Simulation summary

compound, space group, case, experiment, functional, remark, volume per atom [Å^3/atom]
Ca4Pt, Pm-3m, -, -, SCAN+rVV10, -, 35.8
hexagonal AgAl2AuO4, P-6m2, -, -, PET-MAD-S 1.6 (machine-learned potential), -, 11.1
EuCu11SiO4(PO4)3, Cm, -, -, DFT (r2SCAN), -, 12.3
hexagonal CaGa6Y2, P6/mmm, -, -, DFT (r2SCAN), -, 21.4
Ca2LaAgF8, I4/mmm, -, -, hybrid DFT (HSE06), -, 14.9
monoclinic Ag2MgSe2SnTe2, C2, -, -, optPBE-vdW, -, 31.6
monoclinic CdCl2·2H2O, C2/m, -, -, r²SCAN+rVV10, -, 13.6
β-BFe, -, -, "volume 8.23 Å³/atom (300 K, diffraction)", DFT (r2SCAN), -, 8.1
MnRuFeAl, F-43m, -, -, optPBE-vdW, not the ground state, 12.5
monoclinic C6H2O2F4, P2_1/c, -, -, r²SCAN+rVV10, -, 10.1
tetragonal Co3NiPd2Pt2, I-4m2, +0.75% biaxial strain in the (100) plane, -, DFT (r2SCAN), -, 13.2
hexagonal LaPPt, P-6m2, -, -, hybrid DFT (HSE06), -, 21.0